Calculated properties

With revPBE+D3, we obtain for antifluorite rubidium sulfide a heat of formation of -1.09 eV atom⁻¹. As measured, it has a formation enthalpy of -1.25 eV/atom (298 K, thermochemical tables).
With r2SCAN+rVV10, we obtain for orthorhombic Y5Al2Sb2 [Cmce] a zz component of the Al electric-field-gradient tensor in its principal axis system of 1.24 ×10²¹ V/m², an aluminum electric field gradient (EFG) asymmetry parameter of 0.06, a magnitude of e²qQ/h at the Al site of 4.41 MHz, a highest Al NQR frequency of 1.32 MHz, a zz component of the Sb electric-field-gradient tensor in its principal axis system of 1.65 ×10²¹ V/m² and an antimony electric field gradient (EFG) asymmetry parameter of 0.29.